Crystal	Space group	System	Method	Remark	Result	experiment
cesium lutetium chloride (Cs3LuCl6)	I4/m, #87	-	r²SCAN	-	total magnetic moment per atom 0.00 μ_B/atom	-
rubidium lanthanum selenide (RbLaSe2)	R-3m, #166	-	r²SCAN	-	formation energy from the elements -2.10 eV per atom	-
Ti4SnB4S	P-6m2, #187	-	r²SCAN	-	calculated density 5.41 g/cm3; signed distance to the hull of all other phases (positive above) 19 meV per atom; cohesion energy 6.03 eV per atom; DOS(EF) 0.27 per eV per atom	-
Ga2NP	P3m1, #156	-	PET-OMAD-S (machine-learned potential)	-	Hill-averaged shear modulus GH 56.46 GPa; Young's modulus E in the Hill approximation 144.3 GPa; C11 176.8 GPa; C12 68.06 GPa; C13 62.09 GPa; C33 246.4 GPa	-
AlB2-type YB2	-	-	PBE	without LO-TO splitting	top zone-centre optical mode 597 cm^-1	-
SiP2OF2	P1	-	r2SCAN+rVV10 with independent particles and HSE06's gap, where absorption reaches 1 per μm	-	optical absorption edge taken at α = 1 μm⁻¹ 1.20 eV	-
samarium platinum silicide (SmPtSi)	P6_3/mmc, #194	-	PBE	-	formation energy from the elements -1.12 eV per atom	-
Mg(SO3F)2·H2O	P2/c	-	HSE06+D3	-	total magnetic moment per atom 0.00 μ_B/atom	-
ThHg	Pm-3m	-	r2SCAN+rVV10	-	total magnetic moment per atom 0.00 μ_B/atom	-
FeOCl-type ScOCl	-	-	HSE06	-	calculated Eg^dir 6.02 eV; calculated density 2.57 g/cm3; signed distance to the hull of all other phases (positive above) -47 meV per atom	-
CaBiO2Br	P2_1/m, #11	-	HSE06	-	calculated VBM–CBM gap 4.48 eV	-
BeTe	F-43m	+1% uniaxial strain along [111]	GFN1-xTB (tight binding)	-	volume 21.6 A^3/atom	-
InGaO3 II	-	uniaxial strain ∥ [0001]: -0.8%	PBEsol	-	volume 11.5 A^3/atom	unstrained InGaO3 (P63/mmc): volume 11.42 Å³/atom (diffraction)
Hg center in a 400 nm layer of Ga21In15N36 doped at 1·10¹⁷ cm⁻³	-	-	VASP (HSE06 on PBE+U geometries)	-	voltage at open circuit 1.50 V	-
hexagonal WN	P-6m2, #187	(11-20) surface, 5.7 Å thick film	r2SCAN+rVV10	doubtful: it includes the strain energy of another functional's geometry	surface energy σ 2.25 J m⁻²	-
Sc4Ni5Ga3	Pm	-	PBE	-	G 32.4 GPa; modulus of elasticity 89 GPa	-
4H-SiC with aluminum and germanium doping concentrations of 10^20.5 and 10^19.8 cm^-3, respectively, grown at 2200 °C and anion share 1	-	-	HSE06 with charged-cell correction	-	acceptor ionization energy 0.213 eV	-
scandium silver selenide (ScAgSe2)	P-3m1, #164	-	rev-vdW-DF2	-	volume 21.8 A^3/atom	-
CsCNS	Pnma	(100) surface, 12.3 Å film	PBEsol	-	calculated VBM–CBM gap 4.18 eV	-
ruthenium nitride (RuN2)	Pnnm, #58	-	PBE	-	bulk modulus 290 GPa	bulk modulus 330 GPa (equation of state)
Ca2MgSi2O7	P-1, #2	-	r²SCAN	-	total magnetic moment per atom 0.00 μ_B/atom	-
calcium beryllium carbide (CaBeC)	P6_3/mmc, #194	-	r²SCAN	-	calculated density 2.74 g/cm3; cohesion energy 4.50 eV per atom; DOS(EF) 0.10 per eV per atom	-
C15 ScAl2	Fd-3m	-	r²SCAN	-	G 79 GPa; modulus of elasticity 186 GPa	-
intermetallic Li3Mg3GaPb2	P-62m, #189	-	r²SCAN	-	calculated density 5.06 g/cm3; cohesion energy 2.30 eV per atom; DOS(EF) 0.291 per eV per atom	-